Computed values

Mn2HfC2 in P6_3/mmc, No. 194 was studied in DFT-r2SCAN, where its maximum magnetic moment on an individual atom equals 2.25 μ_B, its saturation magnetic polarisation Js equals 0.90 T, its Fermi-level spin polarization magnitude equals 16 % and its energy by which FM order is favored over the best competing order equals 13 meV per magnetic atom.
TaSb4 in C2/c, No. 15 (on the lattice of VSb4) was studied in DFT-PBEsol, where its softest optical mode frequency at q = 0 (negative if unstable) equals 45.69 cm⁻¹.
Within r²SCAN+rVV10, CuBe2AlTe4 in I-4 is found to have a cell volume per atom of 24.7 Å^3/atom.
Within DFT-r2SCAN, HfSe in P-6m2, No. 187 is found to have a D(EF) of 0.063 per eV per atom.
Within DFT-r2SCAN, SnZn2K4Ge in Amm2, No. 38 is found to have a formation energy of -0.23 eV/atom.
Within r²SCAN+rVV10, C11H10BrNO2 in P2_1, No. 4 is found to have a ⟨q_Bader⟩(C) of 0.29 e, a ⟨q_Bader⟩(H) of 0.07 e, a ⟨q_Bader⟩(O) of -1.21 e, a ⟨q_Bader⟩(N) of -1.28 e and a ⟨q_Bader⟩(Br) of -0.19 e.
Within r²SCAN with spin–orbit coupling, conduction electrons in Rb3B12H12Cl in R-3m, No. 166 is found to have a highest power factor normalised by the relaxation time at 300 K of 3.7 ×10¹⁰ W/(m K² s), a highest power factor normalised by the relaxation time at 600 K of 13 ×10¹⁰ W/(m K² s) and a highest power factor normalised by the relaxation time at 900 K of 24 ×10¹⁰ W/(m K² s).
cubic perovskite FeBaO3 (-1.2% uniaxial strain along [111]) was studied in SCAN, where its net magnetic moment μ equals 0.80 μ_B/atom. When unstrained FeBaO3 (cubic perovskite, Pm-3m) is measured, the saturation moment per atom is 0.7 μB (powder, in a saturating field, magnetisation).